Within PBEsol+DMFT, cubic perovskite SrFeO3 (space group Pm-3m) (-1% biaxial strain in the (111) plane) is found to have a calculated band gap of 0.00 eV. Experiment gives SrFeO3 (Pm-3m) a band gap of 0.0 eV (film, ellipsometry).